First-principles data

Ir3Ge7-type Mo3Sb7 was studied in vdW-DF3-opt2, where its longitudinal sound speed equals 4.67 km/s, its transverse sound velocity equals 2.54 km/s and its Debye temperature equals 299 K. In experiments on it, the Debye temperature is 283 K (polycrystal, calorimetric, relaxation calorimetry).
Within vdW-DF3-opt2, HgCr2Se4 (#227) is found to have a longitudinal sound speed of 3.92 km/s, a transverse sound velocity of 1.86 km/s and a Debye temperature of 219 K. As measured, it has a Debye temperature of 540 K (spinel, high temperature range).